Calculated properties

When Ca8La8Fe8Sn7RuO48 in P1 is calculated with HSEsol, the mean atomic volume is 12.0 Å³ per atom. We ran LDA on YCrPd6 in No. 123 (remark: not the ground state) and found that its mL (most magnetic element) is 0.016 μ_B, its Hill-averaged Poisson ratio is 0.332, its polycrystalline longitudinal elastic wave velocity vl is 5.020 km s⁻¹, its vt (polycrystal) is 2.519 km s⁻¹ and its Debye temperature from elastic constants is 341.5 K. We ran HSE06 on RbRhSe2 in No. 166 and found that its calculated electronic band gap is 1.78 eV. We ran r2SCAN+U on α-SrCr2O4 and found that its chromium 3d occupation number per atom is 4.1, its centre of gravity of the occupied Cr 3d states with respect to the top of the valence band is -2.24 eV, its oxygen 2p occupation number per atom is 5.1 and its centre of gravity of the occupied O 2p states with respect to the top of the valence band is -3.43 eV. We ran r2SCAN+rVV10 on MnSb2N4H8S4 in No. 15 and found that its C11 is 70.2 GPa, its C12 is 23.9 GPa, its C13 is 22.1 GPa, its C22 is 45.9 GPa, its C23 is 17.0 GPa and its C33 is 45.3 GPa. We ran PBEsol on neutral Va_Zn in Pd2NiZn in No. 225 (relative to the pure elements, supercell of 32 atoms) and found that its defect formation enthalpy ΔHf is 2.43 eV. We ran r2SCAN on Co5Si2B in No. 140 and found that its cobalt 3d occupation number per atom is 7.9, its occupied Co 3d band centre relative to EF is -2.72 eV, its silicon 3p occupation number per atom is 3.0, its occupied Si 3p band centre relative to EF is -5.11 eV, its boron 2p occupation number per atom is 2.7 and its occupied B 2p band centre relative to EF is -5.31 eV. We ran r2SCAN on HfTi2TaN4 in No. 164 (spin-restricted) and found that its mean atomic volume is 10.3 Å³ per atom. As measured, Mo5Si3 (I4/mcm) has a shear modulus of 126 GPa (single crystal, average of single-crystal elastic constants) and a Young's modulus of 323 GPa (single crystal, average of single-crystal elastic constants). We ran r2SCAN on tetragonal Mo5Si3 and found that its G is 132 GPa and its Young's modulus is 337 GPa. When SrCaY2S4 in No. 10 is calculated with r2SCAN, the yttrium 4d occupation number per atom is 2.1, the sulfur 3p occupation number per atom is 5.0 and the occupied S 3p band centre relative to EF is -5.03 eV. When Mn_Sr in Sr2O(CN2) in No. 166 is calculated with r2SCAN with HSE06 band edges, the zero-phonon line (ZPL) for electron capture at q = +1 is 3.29 eV, the Franck–Condon relaxation energy on electron trapping by the +1 charge state is 1.65 eV, the average phonon energy for electron capture in charge state +1 is 56 meV, the Huang–Rhys factor (lower bound) for electron capture in the +1 charge state is 29.7, the classical electron capture barrier ΔEb (initial charge +1) is 0.40 eV and the peak emission energy Eem for electron capture at charge +1 (if radiative) is 1.64 eV. When ScNb2Al4 in No. 139 is calculated with WC, the mean atomic volume is 17.6 Å³ per atom. When Zn2Cd3S2Te3 in No. 44 is calculated with Stillinger-Weber (force field) (remark: without LO-TO splitting), the highest-frequency Γ mode without LO–TO splitting is 410 cm-1. When La2NiPd3Ge4 in No. 115 is calculated with r2SCAN, the NN Ni–Ge separation is 2.49 Å, the NN Pd–Ge separation is 2.49 Å and the NN La–Ni separation is 3.31 Å. We ran r2SCAN+U on CrNb2O6 in P42/mnm (remark: may be too low, without LO-TO splitting) and found that its high-frequency edge of the phonon DOS is 782 cm-1. We ran r2SCAN on Ru4AuAl5 in No. 123 and found that its ε2^inter(3 eV) is 9.5 and its ε2^inter(5 eV) is 7.5. When V2S in No. 129 is calculated with r2SCAN with spin–orbit coupling, the magnetic anisotropy constant K is -0.11 MJ/m³. We ran r2SCAN+rVV10 with HSE06 band edges on Va_H in CH10AlFN2O6P2 in No. 63 (8f site at (0, 0.52, 0.63), in equilibrium with the host's decomposition products) and found that its ΔHf (EF = E_VBM + Eg/2) is 1.57 eV. We ran r2SCAN on a random alloy of Y0.5Sc0.5Ni4As2 in P42/mnm and found that its formation energy is -0.63 eV atom⁻¹. We ran HSE06 on CsRb3Sr2Ca2As4 in No. 42 (remark: doubtful: it includes the strain energy of another functional's geometry) and found that its excess enthalpy over a mechanical mixture of P-4m2 Rb2SrCaAs2 and P-4m2 Cs2SrCaAs2 is 1.452 meV/atom. When TiVMoCo in P4mm is calculated with r2SCAN, the Ti-site Vzz is 1.03 ×10²¹ V/m², the η of the EFG at Ti is 0.00, the Ti quadrupolar coupling magnitude is 6.17 MHz, the highest Ti NQR frequency is 1.32 MHz, the V-site Vzz is 1.24 ×10²¹ V/m² and the η of the EFG at V is 0.00. When the ZnF2(110)/Au(111) interface is calculated with r2SCAN+rVV10 (remark: this method failed a lab check: a work of adhesion's change between two substrates), the work of separation W_sep is 0.52 J m⁻², the work of adhesion (lesser of the work of separation and twice the metal surface energy) is 0.52 J m⁻² and the Young's contact angle is 125 degrees. When C18H20MnN4O6S2 in No. 2 is calculated with r2SCAN+rVV10, the C44 is 22.2 GPa, the C55 is 10.1 GPa, the C66 is 13.5 GPa, the C14 is 7.2 GPa, the C15 is -8.2 GPa and the C16 is -3.9 GPa. When Bi2Si2O7 in C2/m (at 12 GPa) is calculated with mBEEF, the mean atomic volume is 12.4 Å³ per atom. Measurements on TiS (P-6m2) at ambient pressure find a = 3.287, c = 3.21 Å (powder). Measurements on TiS (P63/mmc) at ambient pressure find a density of 4.57 g/cm³ (x-ray). When TiS in No. 187 (pressure: 16 GPa) is calculated with r2SCAN, the cell length a is 3.155 Å, the lattice constant c is 3.152 Å, the density is 4.886 g/cm3, the mean distance to the closest neighbouring atom is 2.408 Å, the min. S–1NN distance is 2.408 Å and the distance from sulfur to the furthest atom in its first coordination sphere is 2.408 Å. We ran r2SCANh on tetragonal scheelite BiVO4 and found that its calculated minimum direct band gap is 3.344 eV. When YbPtP in No. 187 is calculated with r2SCAN, the P-site Vzz is -3.39 ×10²¹ V/m² and the η of the EFG at P is 0.02. When RuNiAgAl2 in No. 107 is calculated with HSE06 (remark: doubtful: it includes the strain energy of another functional's geometry), the formation energy is -0.53 eV atom⁻¹. When the SnO2-terminated BaSnO3(001)/Sn(100) interface is calculated with r2SCAN+rVV10 with HSE06 band edges, the n-type barrier height is -0.22 eV. When GaAl3 in No. 47 is calculated with r2SCAN, the mean atomic volume is 16.2 Å³ per atom. We ran r2SCAN on LiAcPu2N4 in No. 63 and found that its NN Li–N separation is 1.97 Å, its NN Pu–N separation is 2.26 Å and its NN Ac–N separation is 2.66 Å. We ran r2SCAN on ZrAuZn4 in P6/mmm and found that its G is 46.6 GPa, its Young's modulus is 123 GPa, its Poisson coefficient is 0.32, its density is 9.52 g/cm3, its K is 117 GPa and its universal anisotropy factor AU is 0.71.